Simulation summary

crystal & symmetry & experimental value & theory & result \\
\hline
hexagonal Sc$_{3}$Ru$_{2}$RhAl$_{3}$ & #189 & - & r2SCAN meta-GGA & energy above hull 90 meV/atom; cohesive energy 5.26 eV/atom; states at Fermi level 0.72 per eV per atom; unenhanced Sommerfeld coefficient 15.21 mJ/(mol K²); density 5.70 g/cm³ \\
tetragonal Ba$_{2}$Ag$_{5}$Zn$_{3}$ & #115 & - & r2SCAN meta-GGA & energy above hull 53 meV/atom; cohesive energy 2.47 eV/atom; states at Fermi level 0.35 per eV per atom; unenhanced Sommerfeld coefficient 8.2 mJ/(mol K²); density 7.11 g/cm³ \\
monoclinic Co$_{5}$PtSe$_{12}$ & #12 & - & r2SCAN+rVV10 & energy above hull 68 meV/atom; cohesive energy 3.84 eV/atom; states at Fermi level 0.56 per eV per atom; unenhanced Sommerfeld coefficient 23.8 mJ/(mol K²); density 7.09 g/cm³; formation energy with spin-orbit coupling -0.310 eV/atom \\
tetragonal SrPtZnGe$_{2}$ & #119 & - & r2SCAN meta-GGA & energy above hull 41 meV/atom; cohesive energy 3.97 eV/atom; states at Fermi level 0.33 per eV per atom; unenhanced Sommerfeld coefficient 3.90 mJ/(mol K²); density 8.31 g/cm³; formation energy with spin-orbit coupling -0.612 eV/atom \\
rhombohedral LaNiPdAl & #160 & - & r2SCAN meta-GGA & energy above hull 81 meV/atom; cohesive energy 4.75 eV/atom; states at Fermi level 0.58 per eV per atom; unenhanced Sommerfeld coefficient 5.48 mJ/(mol K²); density 6.96 g/cm³ \\
monoclinic BaZn$_{11}$Al & #12 & - & r2SCAN meta-GGA & energy above hull 103 meV/atom; cohesive energy 1.79 eV/atom; states at Fermi level 0.21 per eV per atom; unenhanced Sommerfeld coefficient 6.2 mJ/(mol K²); density 6.74 g/cm³ \\
tetragonal Sr$_{2}$Ni$_{4}$SnSb$_{3}$ & #115 & - & r2SCAN meta-GGA & energy above hull 23 meV/atom; cohesive energy 3.86 eV/atom; states at Fermi level 0.54 per eV per atom; unenhanced Sommerfeld coefficient 12.7 mJ/(mol K²); density 7.23 g/cm³; formation energy with spin-orbit coupling -0.550 eV/atom \\
rhombohedral Tl$_{4}$MnSc$_{3}$Se$_{8}$ & #166 & - & r2SCAN+rVV10 & energy above hull 17 meV/atom; cohesive energy 4.19 eV/atom; states at Fermi level 0.20 per eV per atom; unenhanced Sommerfeld coefficient 7.5 mJ/(mol K²); density 6.78 g/cm³; formation energy with spin-orbit coupling -1.210 eV/atom \\
SrCu2Ga & R-3m & - & r2SCAN meta-GGA & energy above hull 0.0 meV/atom; cohesive energy 3.38 eV/atom; states at Fermi level 0.45 per eV per atom; unenhanced Sommerfeld coefficient 4.28 mJ/(mol K²); density 5.70 g/cm³ \\
Nb4VRu5 & P4/mmm & - & r2SCAN meta-GGA & energy above hull 67 meV/atom; cohesive energy 6.44 eV/atom; states at Fermi level 0.98 per eV per atom; unenhanced Sommerfeld coefficient 23.2 mJ/(mol K²); density 10.06 g/cm³ \\
tetragonal Mg$_{4}$PdSn$_{3}$ & #123 & - & r2SCAN meta-GGA & energy above hull 113 meV/atom; cohesive energy 2.83 eV/atom; states at Fermi level 0.32 per eV per atom; unenhanced Sommerfeld coefficient 6.08 mJ/(mol K²); density 5.44 g/cm³; formation energy with spin-orbit coupling -0.237 eV/atom \\
V3Sb2 & C2/m & V3Sb2 (Fe3Sn2 type, R-3m): density = 7.27 g/cm³ (X-ray density, X-ray diffraction); V3Sb2 (R-3m): Sommerfeld coefficient = 18.5 mJ/(mol K²) (at low temperatures, from the heat capacity, on a polycrystal) & r2SCAN meta-GGA & energy above hull 36 meV/atom; cohesive energy 4.06 eV/atom; states at Fermi level 0.48 per eV per atom; unenhanced Sommerfeld coefficient 5.65 mJ/(mol K²); density 7.03 g/cm³; formation energy with spin-orbit coupling -0.238 eV/atom \\
tetragonal Pd$_{2}$Au$_{2}$Zn & #139 & - & r2SCAN meta-GGA & energy above hull 0.0 meV/atom; cohesive energy 3.63 eV/atom; states at Fermi level 0.25 per eV per atom; unenhanced Sommerfeld coefficient 2.95 mJ/(mol K²); density 14.36 g/cm³; formation energy with spin-orbit coupling -0.326 eV/atom \\
tetragonal VRh$_{6}$Pd & #123 & - & r2SCAN meta-GGA & energy above hull 27 meV/atom; cohesive energy 5.37 eV/atom; states at Fermi level 0.95 per eV per atom; unenhanced Sommerfeld coefficient 17.92 mJ/(mol K²); density 11.72 g/cm³ \\
monoclinic VFe$_{4}$Ga & #12 & - & r2SCAN meta-GGA & energy above hull 46 meV/atom; cohesive energy 4.46 eV/atom; states at Fermi level 0.59 per eV per atom; unenhanced Sommerfeld coefficient 8.40 mJ/(mol K²); density 7.75 g/cm³ \\
cubic Y$_{4}$RhGa$_{12}$ & #229 & - & r2SCAN meta-GGA & energy above hull 14 meV/atom; cohesive energy 3.96 eV/atom; states at Fermi level 0.27 per eV per atom; unenhanced Sommerfeld coefficient 11.1 mJ/(mol K²); density 6.86 g/cm³ \\
MgRh3B & Pm-3m & - & r2SCAN meta-GGA & energy above hull 48 meV/atom; cohesive energy 5.26 eV/atom; states at Fermi level 0.64 per eV per atom; unenhanced Sommerfeld coefficient 7.60 mJ/(mol K²); density 8.46 g/cm³ \\
orthorhombic CaAg$_{6}$Au$_{6}$ & #71 & - & r2SCAN meta-GGA & energy above hull 50 meV/atom; cohesive energy 3.25 eV/atom; states at Fermi level 0.28 per eV per atom; unenhanced Sommerfeld coefficient 8.7 mJ/(mol K²); density 12.48 g/cm³; formation energy with spin-orbit coupling -0.196 eV/atom \\
orthorhombic Ta$_{6}$RuRh$_{5}$ & #71 & - & r2SCAN meta-GGA & energy above hull 46 meV/atom; cohesive energy 7.23 eV/atom; states at Fermi level 0.76 per eV per atom; unenhanced Sommerfeld coefficient 21.5 mJ/(mol K²); density 15.05 g/cm³; formation energy with spin-orbit coupling -0.468 eV/atom \\
Sr2CaPd & Cmcm & - & r2SCAN meta-GGA & energy above hull 29 meV/atom; cohesive energy 2.80 eV/atom; states at Fermi level 0.51 per eV per atom; unenhanced Sommerfeld coefficient 4.76 mJ/(mol K²); density 3.61 g/cm³ \\
tetragonal LaCuZnSi$_{2}$ & #119 & - & r2SCAN meta-GGA & energy above hull 0.0 meV/atom; cohesive energy 4.29 eV/atom; states at Fermi level 0.22 per eV per atom; unenhanced Sommerfeld coefficient 2.65 mJ/(mol K²); density 6.08 g/cm³ \\
orthorhombic MgZrCdTl & #47 & - & r2SCAN meta-GGA & energy above hull 0.0 meV/atom; cohesive energy 2.82 eV/atom; states at Fermi level 0.38 per eV per atom; unenhanced Sommerfeld coefficient 3.56 mJ/(mol K²); density 8.34 g/cm³; formation energy with spin-orbit coupling -0.202 eV/atom \\
tetragonal Hf$_{3}$Cu$_{4}$ & #139 & - & r2SCAN meta-GGA & energy above hull 38 meV/atom; cohesive energy 5.10 eV/atom; states at Fermi level 0.37 per eV per atom; unenhanced Sommerfeld coefficient 6.16 mJ/(mol K²); density 11.77 g/cm³; formation energy with spin-orbit coupling -0.152 eV/atom \\
trigonal Y$_{2}$AgGa$_{3}$ & #156 & - & r2SCAN meta-GGA & energy above hull 27 meV/atom; cohesive energy 3.92 eV/atom; states at Fermi level 0.21 per eV per atom; unenhanced Sommerfeld coefficient 2.94 mJ/(mol K²); density 6.56 g/cm³ \\
monoclinic Ni$_{2}$VSe$_{3}$ & #11 & - & r2SCAN+rVV10 & energy above hull 52 meV/atom; cohesive energy 4.37 eV/atom; states at Fermi level 0.49 per eV per atom; unenhanced Sommerfeld coefficient 6.96 mJ/(mol K²); density 6.15 g/cm³ \\
dhcp Al & #194 & Al (Fm-3m): cohesive energy = 3.383 eV per atom (atomisation enthalpy), Sommerfeld coefficient = 1.35 mJ/(mol K²) (from the low-temperature heat capacity); Al (fcc, Fm-3m): density = 2.702 g/cm³ (293 K) & r2SCAN meta-GGA & energy above hull 16 meV/atom; cohesive energy 3.58 eV/atom; states at Fermi level 0.35 per eV per atom; unenhanced Sommerfeld coefficient 0.83 mJ/(mol K²); density 2.80 g/cm³ \\
orthorhombic Mg$_{5}$PdPt$_{6}$ & #71 & - & r2SCAN meta-GGA & energy above hull 2 meV/atom; cohesive energy 4.69 eV/atom; states at Fermi level 0.31 per eV per atom; unenhanced Sommerfeld coefficient 8.9 mJ/(mol K²); density 12.58 g/cm³; formation energy with spin-orbit coupling -0.764 eV/atom \\
monoclinic Ni$_{3}$S & #12 & - & r2SCAN meta-GGA & energy above hull 114 meV/atom; cohesive energy 4.38 eV/atom; states at Fermi level 0.63 per eV per atom; unenhanced Sommerfeld coefficient 5.96 mJ/(mol K²); density 7.38 g/cm³ \\
orthorhombic EuZrSe$_{3}$ & #62 & - & r2SCAN meta-GGA & energy above hull 8 meV/atom; cohesive energy 4.96 eV/atom; states at Fermi level 0.43 per eV per atom; unenhanced Sommerfeld coefficient 5.05 mJ/(mol K²); density 6.29 g/cm³ \\
tetragonal Sr$_{2}$PdCu$_{3}$As$_{4}$ & #115 & - & r2SCAN meta-GGA & energy above hull 26 meV/atom; cohesive energy 3.73 eV/atom; states at Fermi level 0.41 per eV per atom; unenhanced Sommerfeld coefficient 9.6 mJ/(mol K²); density 6.77 g/cm³ \\
monoclinic Sr$_{4}$CaYCu$_{4}$Ga$_{2}$O$_{14}$ & #5 & - & r2SCAN meta-GGA & energy above hull 5 meV/atom; cohesive energy 5.12 eV/atom; states at Fermi level 0.12 per eV per atom; unenhanced Sommerfeld coefficient 7.3 mJ/(mol K²); density 5.48 g/cm³ \\
tetragonal CaNi$_{4}$SbAs$_{2}$ & #123 & - & r2SCAN meta-GGA & energy above hull 85 meV/atom; cohesive energy 4.08 eV/atom; states at Fermi level 0.62 per eV per atom; unenhanced Sommerfeld coefficient 11.68 mJ/(mol K²); density 7.01 g/cm³; formation energy with spin-orbit coupling -0.454 eV/atom \\